With DFT (r2SCAN), we obtain for orthorhombic Ti2CrCN2 in Immm, orthorhombic a magnetic moment per atom of 0.40 μB per atom.
With DFT (r2SCAN), we obtain for Ti5Rh6Ga in Immm a magnetic moment per atom of 0.00 μB per atom.
Calculations on orthorhombic LiMgFeO3 in Imm2, orthorhombic (+0.75% axial strain in the [001] direction) with LDA+U yield a magnetic moment per atom of 0.00 μB per atom.
With r2SCAN+U, we obtain for monoclinic Mg2TaVO6 in P21/m, monoclinic a magnetic moment per atom of 0.00 μB per atom.
With r2SCAN+rVV10, we obtain for Li2BaIrCl8 in P-1 a magnetic moment per atom of 0.00 μB per atom.
With DFT (PBEsol), we obtain for tetragonal Ta4MoWFe2 in P4/mmm, tetragonal ((1+1) SL) a magnetic moment per atom of 0.15 μB per atom.
With r2SCAN+rVV10, we obtain for trigonal CrTeBr in P3m1, trigonal a magnetic moment per atom of 1.00 μB per atom.
Measurements on Fe3Si (Fm-3m) find a saturation moment per atom of 1.2 μB (saturation magnetization). With MN15-L, we obtain for Fe3Si in Fm-3m a magnetic moment per atom of 1.77 μB per atom.
With DFT (r2SCAN), we obtain for trigonal ZrAl4C4 in P-3m1, trigonal a magnetic moment per atom of 0.00 μB per atom.
In the lab, YMnO3 (hexagonal, P63cm) shows a saturation moment per atom of 0.04 μB (in a saturating field, average per Mn over oxygen-deficient strained film on Al2O3 with coexisting ferromagnetic and antiferromagnetic regions, SQUID magnetometry). With r2SCAN+D3, we obtain for hexagonal YMnO3 in P63cm, hexagonal a magnetic moment per atom of 0.27 μB per atom.
With DFT (r2SCAN), we obtain for tetragonal ZnNi3 in I4/mmm, tetragonal a magnetic moment per atom of 0.38 μB per atom.
With r2SCAN+U+rVV10, we obtain for monoclinic Tl2VBr2Cl4 in C2/m, monoclinic a magnetic moment per atom of 0.00 μB per atom.